First-principles data

We ran HSE06 hybrid DFT on Pd3 Pt1 (Pm-3m) (lattice parameters set to PtNi3 values) (remark: without LO-TO splitting) and found that its highest zone-center phonon frequency is 313 cm-1. When Br4 Cl2 Fr2 Se1 (I4/mmm) is calculated with r2SCAN+rVV10, the electron density of states mass is 1.3 m_e, the effective density of conduction states at 300 K is 3.8e+19 per cm³, the distance to the next conduction band is 0.97 eV, the hole mass is 1.4 m_e, the hole density of states mass is 3.1 m_e and the effective density of valence states at 300 K is 1.3e+20 per cm³. We ran r2SCAN meta-GGA on S3 Zr8 (C2/m) and found that its formation energy is -1.0 eV/atom. We ran DFT-LDA on Cs2RbCoO6 (Fm-3m) (remark: doubtful: the run may have ended in a false, metastable or unconverged electronic or spin state) and found that its volume is 17 Å³/atom. We ran r2SCAN meta-GGA on Ge1 Pd6 Sb1 Sr2 (C2/m) and found that its quadrupole coupling size (Ge) is 59.3 MHz, its highest NQR line (Ge) is 9.73 MHz, its field gradient Vzz (Sb) is 9.72 ×10²¹ V/m², its field gradient's asymmetry (Sb) is 0.25, its quadrupole coupling size (Sb) is 128 MHz and its highest NQR line (Sb) is 37.8 MHz. We ran r2SCAN+rVV10 on Mg1 Sn1 Te2 (P3m1) and found that its isochoric specific heat at 298 K is 0.241 J/(g K). We ran r2SCAN with spin–orbit coupling on conduction-band electrons in O6 P2 Pd1 (Pmna) (remark: The electrons are so heavy that they may hop rather than move in bands, which the calculation assumes) and found that its Seebeck coefficient at 300 K (doping 1e+18 per cm³) is -745 μV/K, its Seebeck coefficient at 300 K (doping 1e+19 per cm³) is -546 μV/K, its Seebeck coefficient at 300 K (doping 1e+20 per cm³) is -348 μV/K and its Seebeck coefficient at 300 K (doping 1e+21 per cm³) is -155 μV/K. When cubic V3Sb(100) on tetragonal CuAl2(101) is calculated with r2SCAN+rVV10, the work of separation is 3.49 J/m², the shortest distance across is 2.47 Å and the contact potential is -1.02 eV. We ran r2SCAN meta-GGA on As1 Ge1 Ni14 (P4/mmm) and found that its quadrupole coupling size (As) is 9.68 MHz and its highest NQR line (As) is 5.30 MHz. When La2 Ni1 P2 Pt1 (P-6m2) is calculated with r2SCAN meta-GGA, the electrons per atom (filled shells, La 5d) is 2.1, the band centre from the Fermi level (filled shells, La 5d) is -3.07 eV, the electrons per atom (filled shells, La 4f) is 0.2, the band centre from the Fermi level (filled shells, La 4f) is -2.15 eV, the electrons per atom (filled shells, Ni 3d) is 8.9 and the band centre from the Fermi level (filled shells, Ni 3d) is -1.84 eV. When Ag1 Li2 S4 Sb1 (I-4) is calculated with r2SCAN meta-GGA, the calculated band gap is 1.8 eV. When Ba3 Cl2 H4 Li2 O1 (I4/mmm) (site: Ba2) is calculated with r2SCAN+U ΔSCF, scaled to measurement, the estimated energy of Ce³⁺'s lowest 4f-5d absorption is 2.97 eV. We ran DD-RSH-CAM on a molybdenum interstitial in B-Ta2O5 (C2/c) and found that its transition level above valence band (+6/+5) is 2.19 eV, its transition level below conduction band (+6/+5) is 3.51 eV, its transition level above valence band (+3/+1) is 4.22 eV, its transition level below conduction band (+3/+1) is 1.49 eV, its transition level above valence band (+1/0) is 4.48 eV and its transition level below conduction band (+1/0) is 1.23 eV. We ran GGA-PBEsol on a (10-10)-oriented Ga1 Hf1 Ru1 surface (P-62m) (slab thickness = 18.2 Å) and found that its work function is 4.4 eV. We ran M06-SX on B3 Ga1 P2 Sb2 (Cmm2) and found that its calculated band gap is 0.0 eV. We ran r2SCAN with spin–orbit coupling on electrons in ErHCl (R-3m) (remark: The undoped crystal's own electrons and holes change the coefficient by 10 μV/K or more up to 10²¹ per cm³ at 300 K, up to 10²¹ at 600 K and up to 10²¹ at 900 K, and the second set's often at heavier doping and lower temperature too. Those values hang on the overlap, and on giving electrons and holes the same relaxation time. r2SCAN can close a real gap. In the DFT code and without spin-orbit coupling, HSE06 gives these bands no gap) and found that its Seebeck coefficient at 900 K (doping 1e+18 per cm³) is -36 μV/K, its Seebeck coefficient at 900 K (doping 1e+19 per cm³) is -36 μV/K, its Seebeck coefficient at 900 K (doping 1e+20 per cm³) is -39 μV/K and its Seebeck coefficient at 900 K (doping 1e+21 per cm³) is -48 μV/K. We ran GGA-PBEsol on Mg3Cd3S4Te2 (P3m1) (remark: without LO-TO splitting) and found that its highest zone-center phonon frequency is 380 cm-1. We ran r2SCAN+U on Cs2 N4 Ni1 O12 (P-1) and found that its net magnetic moment is 0.1 μB/atom. When Hg vacancy in AgHg2AlTe4 (I-42m) (in the growth that favours it most) is calculated with r2SCAN+rVV10 with HSE06 band edges, the formation energy with Fermi level at valence band top (charge +4) is 2.33 eV, the formation energy with Fermi level at valence band top (charge +3) is 2.03 eV, the formation energy with Fermi level at valence band top (charge +2) is 1.94 eV, the formation energy with Fermi level at valence band top (charge +1) is 1.55 eV, the formation energy with Fermi level at valence band top (charge 0) is 1.37 eV and the formation energy with Fermi level at valence band top (charge -2) is 1.75 eV. When Cd1 S3 Te1 Zn3 (Imm2) is calculated with Stillinger-Weber (force field), the shear modulus (Hill average) is 33.09 GPa, the Young's modulus (Hill average) is 87.00 GPa, the highest zone-centre vibration of the computed cell is 433.4 cm⁻¹, the Poisson's ratio (Hill average) is 0.315, the longitudinal speed of sound in a polycrystal is 5.075 km/s and the transverse speed of sound in a polycrystal is 2.639 km/s. When Sr2MnNpSe5 (Cmc21) is calculated with r2SCAN+rVV10, the sizes of spin moments (with spin-orbit coupling, Mn) is 4.15 μB, the sizes of spin moments (with spin-orbit coupling, Np) is 2.99 μB and the net spin moment (with spin-orbit coupling) is 7.87 μB per formula unit. When sodium on the praseodymium site in Na1 O2 Pr1 (I41/amd) is calculated with r2SCAN with HSE06 band edges (remark: further charges may be stable), the unpaired electrons outside 4f shells (charge 0) is 0.00, the unpaired electrons outside 4f shells (charge -1) is 1 and the unpaired electrons outside 4f shells (charge -2) is 0.00. We ran r2SCAN meta-GGA on Al8 Cr1 Rh2 (Immm) and found that its elastic constant (C44) is 113 GPa, its elastic constant (C55) is 111 GPa and its elastic constant (C66) is 85.4 GPa. We ran r2SCAN+rVV10 on C22H36N4O12 (P-1) and found that its volume is 8 Å³/atom. When Ag1 Bi3 Zr5 (P63/mcm) is calculated with r2SCAN meta-GGA, the shear modulus is 57 GPa and the Young's modulus is 145 GPa. We ran HSE06 hybrid DFT on chalcostibite CuSbS2 (Pnma) (+3.6% uniaxial strain along [100], other dimensions held) (remark: without LO-TO splitting) and found that its highest zone-center phonon frequency is 342 cm-1. Experimentally, CuSbS2 (chalcostibite, Pnma) has a highest zone-centre phonon of 335 cm⁻¹ (film, Raman). We ran rev-vdW-DF2 on Cr1 Mn2 Se4 (P-42m) (lattice parameters set to Cu2CrSe4 values) (remark: doubtful) and found that its net magnetic moment is 0.5 μB/atom. When valence-band holes in Cl3 Cs1 Li2 (Pbcn) is calculated with r2SCAN with spin–orbit coupling, the Seebeck coefficient at 900 K (doping 1e+18 per cm³) is 845 μV/K, the Seebeck coefficient at 900 K (doping 1e+19 per cm³) is 646 μV/K, the Seebeck coefficient at 900 K (doping 1e+20 per cm³) is 448 μV/K and the Seebeck coefficient at 900 K (doping 1e+21 per cm³) is 255 μV/K. When Cu1 Si4 Ti4 (C2/m) is calculated with r2SCAN meta-GGA, the electrons per atom (filled shells, Ti 3d) is 3.1, the band centre from the Fermi level (filled shells, Ti 3d) is -1.77 eV, the electrons per atom (filled shells, Cu 3d) is 9.6, the band centre from the Fermi level (filled shells, Cu 3d) is -4.11 eV, the electrons per atom (filled shells, Si 3p) is 3.1 and the band centre from the Fermi level (filled shells, Si 3p) is -3.84 eV. When NbRhIr2 (P4/mmm) is calculated with r2SCAN meta-GGA, the volume is 15 Å³/atom. We ran r2SCAN+rVV10 on La4 Ni3 Sb8 (Fmm2) and found that its density of states within about 0.4 eV of the Fermi level is 0.539 states/eV per atom. When Ag1 Au7 Ga2 Sb2 (I4/mmm) is calculated with r2SCAN meta-GGA, the plasma frequency is 5.97 eV, the rms Fermi velocity is 8.74 ×10⁵ m/s, the resistivity times mean free path is 13.5 ×10⁻¹⁶ Ω m², the lowest plasma frequency is 3.09 eV, the highest plasma frequency is 6.98 eV and the resistivity times mean free path along best axis is 10.0 ×10⁻¹⁶ Ω m².